First-principles data

[r2SCAN] Sr5Rh14B10 (Fmmm): elastic stiffness constant C44 = 88.7 GPa, elastic stiffness constant C55 = 89.9 GPa, elastic stiffness constant C66 = 94.0 GPa
[r2SCAN] wurtz-stannite ZnAg₂SiS₄, +2% biaxial strain parallel to (001): lowest zone-center optical phonon frequency (negative if imaginary) = 34.39 cm⁻¹, ε∞ (isotropic average) = 5.747, isotropically averaged refractive index n(λ → ∞) = 2.397
[r2SCAN] SnNi₆Si (#123): volume-normalised absorption cross-section of a small spherical particle in water over 400–700 nm = 20 μm²/μm³, volume-normalised absorption cross-section of a small spherical particle in water over 700–1350 nm = 2.7 μm²/μm³
[revPBE] B₄C (tetraboron carbide) (#8) (remark: in the model cell's axes, which needn't be the real crystal's): elastic modulus C11 = 488 GPa, elastic modulus C12 = 94.2 GPa, elastic modulus C13 = 88.1 GPa, elastic modulus C33 = 537 GPa, elastic modulus C44 = 199 GPa, elastic modulus C66 = 182 GPa
[r2SCAN] AgBa₃SbO₆ (#167), evaluated at temperature T = 300 K: lattice thermal conductivity κL of an individual 100 nm crystallite along the a axis = 1.3 W m-1 K-1, phonon thermal conductivity in the b direction inside one 100 nm grain = 1.3 W m-1 K-1, lattice thermal conductivity κL of an individual 100 nm crystallite along the c axis = 2.0 W m-1 K-1
[r2SCAN] Ni₂V₄P₃ (#38): density of states at the Fermi level = 0.45 per eV per atom
[r2SCAN] ZnCoY₂C (#123): real dielectric function ε1(633 nm) = 2.7, imaginary part of the relative permittivity at 633 nm = 16
[r2SCAN] Sn₂RuLa₄ (#12): average atomic basin volume of lanthanum from Bader analysis = 26.3 Å3, average atomic basin volume of ruthenium from Bader analysis = 31.3 Å3, average atomic basin volume of tin from Bader analysis = 40.1 Å3
[r2SCAN] Pd₉MgTe₂ (#123): plasma frequency = 2.87 eV, rms electron group velocity at EF = 2.70 ×10⁵ m/s, figure of merit ρ0λ = 18.7 ×10⁻¹⁶ Ω m², min. plasma freq. = 1.66 eV, largest principal value of ωp = 3.31 eV, electrical resistivity times electron mean free path (ρ·λ) for transport along the best axis = 14.1 ×10⁻¹⁶ Ω m²
[r2SCAN] InClF2 (P42/mnm): energy above the convex hull = 11 meV atom⁻¹, cohesive energy per atom = 3.69 eV/atom, ρ_calc = 4.42 g/cm3
[HSE06+SOC] Ba4Hf3S10 (I4/mmm): intrinsic a-axis conductivity normalised by the relaxation time τ at 900 K = 0.0031 ×10¹⁸ per Ω m s
[r2SCAN] K2RuF8 (C2/m): electron DOS effective mass = 28 m_0, conduction band effective density of states Nc at room temperature = 3.6e+21 cm⁻³, energy of the next same-spin conduction band above the lowest conduction band = 0.09 eV, density of states effective mass of holes = 22 m_0, effective density of states in the valence band at room temperature = 2.6e+21 cm⁻³, ΔE to next VB (same spin) = 0.08 eV
[r²SCAN+SOC] BaSiTe₃ (#2), positive charge carriers (holes) (remark: The undoped crystal's own electrons and holes change the coefficient by 10 μV/K or more up to 10¹⁸ per cm³ at 900 K, and the second set's often at heavier doping and lower temperature too. Those values hang on the gap, and on giving electrons and holes the same relaxation time. r2SCAN usually makes a gap too narrow. HSE06 gives these bands a gap of 1.43 eV): largest ratio of power factor to scattering time at room temperature = 10 ×10¹⁰ W/(m K² s), largest ratio of power factor to scattering time at 600 K = 21 ×10¹⁰ W/(m K² s), largest ratio of power factor to scattering time at 900 K = 26 ×10¹⁰ W/(m K² s)
[r2SCAN] CdPbSrO₂Br₂ (#8): energy separation between the two highest valence bands = 0.62 eV
[r2SCAN] CdMgSi₂P₄ (#82): centre of the most intense infrared absorption band = 479 cm⁻¹, intensity of the strongest IR band = 1621 km/mol, total infrared absorption intensity = 3513 km/mol, frequency of the highest polar LO mode = 511 cm⁻¹
[HSE06+SOC] Ba₂TeSe₂ (#139): undoped Seebeck coefficient at 900 K = -275 μV K⁻¹
[HSE06+D3] ZrS₂ (zirconium disulphide) (#166), two-dimensional structure, N = 5 layers: cleaving energy = 0.24 J m⁻²
[r²SCAN+rVV10] SnBa₄As₄ (#137): formation energy = -1.19 eV/atom
[AM05] GaZn₃Ba (#107): volume = 21.3 Å³/atom
[r2SCAN] MoNb₂Ti (#225): elastic stiffness constant C11 = 261 GPa, elastic stiffness constant C12 = 129 GPa, elastic stiffness constant C44 = 28.0 GPa
[HSE06+SOC] RbC₈ (rubidium graphite) (#70), positive charge carriers (holes): thermopower at room temperature for a doping level of 1e+18 cm⁻³ = -5 μV K⁻¹, thermopower at room temperature for a doping level of 1e+19 cm⁻³ = -5 μV K⁻¹, thermopower at room temperature for a doping level of 1e+20 cm⁻³ = -5 μV K⁻¹, thermopower at room temperature for a doping level of 1e+21 cm⁻³ = -5 μV K⁻¹
[r2SCAN] epsilon-Fe₃Ge (213̄0) surface: surface energy σ = 1.70 J m⁻²
[r²SCAN+U] β-VSr₂O₄: compression modulus = 77 GPa; vs expt.: VSr2O4 (I4/mmm): bulk modulus 135 GPa (powder, Vinet fit)
[HSE06] CeBaTl₂F₈ (#47): calculated smallest direct band-gap energy Eg,dir = 2.12 eV, calculated fundamental gap including spin–orbit effects = 2.02 eV, calculated direct band gap with SOC = 2.02 eV